crystal & symmetry & case & method & remark & result \\
\hline
tetragonal SrMgIrGe2 (strontium magnesium iridium germanide) & I-4m2 & neutral Ge self-interstitial, supercell of 25 atoms & r²SCAN & - & near-Fermi-level density of states (DOS, window half-width ≈ 0.4 eV) 0.422 states/eV per atom \\
hexagonal intermetallic Hf3Ti2Sn3 & P6_3/mcm & - & r²SCAN & - & color coordinate L* 79; a* -4; b* value 10; CIELAB chroma 11 \\
hexagonal Ca4DyO5 (calcium dysprosium oxide) & P6_3/mmc & - & r²SCAN & 4f levels left out & theoretical smallest direct band-gap energy Eg,dir 0.85 eV \\
Sn2Sb2Te5 & P-3m1 & electrons & r²SCAN + spin-orbit coupling & The undoped crystal's own electrons and holes change the coefficient by 10 μV/K or more up to 10¹⁸ per cm³ at 300 K, up to 10¹⁹ at 600 K and up to 10²⁰ at 900 K, and the second set's often at heavier doping and lower temperature too. Those values, of which some even have their sign reversed, hang on the gap, and on giving electrons and holes the same relaxation time. r2SCAN usually makes a gap too narrow. HSE06 gives these bands a gap of 0.15 eV & peak thermoelectric power factor per relaxation time at 300 K for a thermopower magnitude of 100 μV/K or more 3.1 ×10¹⁰ W/(m K² s) \\
monoclinic chromous fluoride (CrF2) & P2_1/c & at a temperature of 300 K & r²SCAN+U & - & phononic part of the thermal conductivity 5.2 W/mK; lattice contribution to thermal conductivity in the isotopically pure limit 5.2 W/mK; phonon thermal conductivity κph in grains of size 100 nm 4.5 W/mK; phononic thermal diffusivity 1.9 mm²/s; constant-volume volumetric heat capacity ρc_v 2.70 MJ/(m³ K); anharmonic linewidth/frequency (heat-capacity-weighted, %) 3.3 \\
orthorhombic intermetallic CaAgZn5 & Pnma & - & r²SCAN & - & unscreened plasma frequency 3.15 eV; RMS Fermi velocity 5.46 ×10⁵ m/s; ρ·λ 29.8 ×10⁻¹⁶ Ω m²; minimum unscreened plasma frequency 2.97 eV; maximum plasma frequency 3.38 eV; resistivity–mean free path product along the best axis 26.8 ×10⁻¹⁶ Ω m² \\
tetragonal BaCdCl4 (barium cadmium chloride) & I4_1/a & - & an estimate of Ce³⁺'s light (r²SCAN+U ΔSCF and a learned potential's force constants) & - & predicted Stokes shift ΔS of the Ce³⁺ activator 0.13 eV; predicted full width at half maximum of each of the two Ce³⁺ emission sub-bands at 300 K 142 meV \\
triclinic Hf2ON2 & P1 & Hf self-interstitial, optimal growth conditions for forming the defect & r²SCAN with HSE06 band edges & further charges may be stable & defect formation energy of the -2 charge state for EF at the valence band edge 13.08 eV; defect formation energy of the -3 charge state for EF at the valence band edge 16.18 eV; defect formation energy of the -4 charge state for EF at the valence band edge 19.30 eV \\